Simulation summary

1. Zn3MnS4 (space group I-42m): r²SCAN+U largest site-resolved magnetic moment 4.30 μ_B, net magnetization 0.00 T, E(lowest non-FM order) − E(FM) -3 meV per magnetic atom
2. β-BiB3O6: r²SCAN Frohlich coupling strength for holes 5.02, binding energy of the hole polaron 297 meV, mean polar LO phonon energy 54 meV
3. monoclinic Tl5US5 (space group C2/m): r²SCAN+rVV10 maximum local spin magnetic moment μ_spin within a sphere 1.21 μ_B
4. rhombohedral C8H2Mn2O6 (space group R-3): r²SCAN+rVV10 number of electrons in occupied 3d states per Mn atom 5.2, mean energy of the filled manganese 3d states measured from the valence band edge -2.30 eV, number of electrons in occupied 1s states per H atom 0.7, mean energy of the filled hydrogen 1s states measured from the valence band edge -6.55 eV, number of electrons in occupied 2p states per C atom 2.3, mean energy of the filled carbon 2p states measured from the valence band edge -5.95 eV
5. orthorhombic Ta4CoNi (space group Cmme), superlattice period 1 + 1: SCAN+rVV10 formation energy per atom -0.23 eV/atom
6. orthorhombic Ge2N2O (space group Cmc21): r²SCAN cell length a 9.330 Å, unit-cell parameter b 5.775 Å, length of lattice vector c 5.124 Å, crystal density 4.554 g/cm3, nearest-neighbor distance averaged over all atoms 1.784 Å, smallest first-neighbour distance of nitrogen 1.822 Å [lab value: a = 9.312, b = 5.755, c = 5.105 Å (diffraction, on the paper's own axes)]
7. tetragonal SrBa3S4 (space group P4/mmm): PBEsol (remark: without LO-TO splitting) highest Γ-point phonon frequency 247 cm⁻¹
8. hexagonal Ca2Pd6Zn9 (space group P6/mmm): r²SCAN interband part of Im ε(ω) at a photon energy of 0.5 eV 65, interband part of Im ε(ω) at a photon energy of 0.75 eV 32, interband part of Im ε(ω) at a photon energy of 1 eV 25, interband part of Im ε(ω) at a photon energy of 1.25 eV 26, interband part of Im ε(ω) at a photon energy of 1.5 eV 27, interband part of Im ε(ω) at a photon energy of 2 eV 12
9. CaSn2O5 (space group P-1): r²SCAN single-crystal elastic constant C44 53.5 GPa, single-crystal elastic constant C55 63.0 GPa, single-crystal elastic constant C66 67.3 GPa, single-crystal elastic constant C14 11.9 GPa, single-crystal elastic constant C15 8.4 GPa, single-crystal elastic constant C16 -4.7 GPa
10. LiCoN (space group Pnma), double counting: following, bands: pbesol, kelvin: 600: PBEsol+DMFT at 600 K magnetic-ion character at the poorer band edge in DMFT, set to 0 if gapless or if a wide band determines the gap 0.00 %
11. 2H-WS2, (V(W) + O(S)) complex: HSE06 (remark: O_S–v_W(-3) may not be converged; v_W(-3) may not be converged) pairing energy (positive means attraction) for EF at the CBM 0.54 eV
12. Hf2Cu2SnSiP2 (space group P-4m2): PET-MAD-S 1.6 (machine-learned potential) atomic volume 16.0 Å³/atom